First-principles data

orthorhombic Y2RhSbO7 [No. 74] | r2SCAN | high-frequency relative permittivity: 5.04 | ε_ionic: 10.2 | refraction index: 2.25 | birefringence Δn: 0.091 | reflectance in the transparent region below the gap: 0.147 | αel: 18.4 Å³ per formula unit
PtSe [P42/mmc] | HSE06 | high-frequency relative permittivity: 11.3 | refraction index: 3.37 | birefringence Δn: 0.676 | reflectance in the transparent region below the gap: 0.294 | αel: 8.01 Å³ per formula unit
trigonal BaInAlF6 [No. 156] | r2SCAN | high-frequency relative permittivity: 2.83 | ε_ionic: 18.9 | refraction index: 1.68 | birefringence Δn: 0.046 | reflectance in the transparent region below the gap: 0.065 | αel: 11.8 Å³ per formula unit
CaAu2(SO4)4 [C2/m] | HSE06 | high-frequency relative permittivity: 2.93 | refraction index: 1.71 | birefringence Δn: 0.374 | reflectance in the transparent region below the gap: 0.069 | αel: 30.8 Å³ per formula unit
orthorhombic MgVO3 [No. 63] | HSE06 | high-frequency relative permittivity: 2.99 | refraction index: 1.73 | birefringence Δn: 0.147 | reflectance in the transparent region below the gap: 0.071 | αel: 6.61 Å³ per formula unit
La3CoSiS7 [P63] | HSE06 | high-frequency relative permittivity: 6.32 | refraction index: 2.51 | birefringence Δn: 0.018 | reflectance in the transparent region below the gap: 0.186 | αel: 40.7 Å³ per formula unit
α-BiB3O6 [No. 5] | r2SCAN | high-frequency relative permittivity: 3.31 [lab value: electronic permittivity 2.9 (monoclinic, single crystal, along b, 300 K, polarized IR reflectivity)]
orthorhombic BaGeOF4 [No. 57] | HSE06 | high-frequency relative permittivity: 2.48 | refraction index: 1.57 | birefringence Δn: 0.030 | reflectance in the transparent region below the gap: 0.050 | αel: 7.45 Å³ per formula unit
rhombohedral CaBiF6 [No. 148] | HSE06 | high-frequency relative permittivity: 2.26 | refraction index: 1.50 | birefringence Δn: 0.016 | reflectance in the transparent region below the gap: 0.041 | αel: 10.0 Å³ per formula unit
orthorhombic PbTi2O5 [No. 59] | r2SCAN | high-frequency relative permittivity: 4.84 | ε_ionic: 25.7 | refraction index: 2.20 | birefringence Δn: 0.038 | reflectance in the transparent region below the gap: 0.141 | αel: 14.7 Å³ per formula unit
orthorhombic NaIO2F2 [No. 63] | HSE06 | high-frequency relative permittivity: 2.52 | refraction index: 1.59 | birefringence Δn: 0.253 | reflectance in the transparent region below the gap: 0.051 | αel: 7.48 Å³ per formula unit
rhombohedral SrMnF6 [No. 148] | r2SCAN+U and HSE06 | high-frequency relative permittivity: 2.30 | ε_ionic: 3.59 | refraction index: 1.52 | birefringence Δn: 0.015 | reflectance in the transparent region below the gap: 0.042 | αel: 8.36 Å³ per formula unit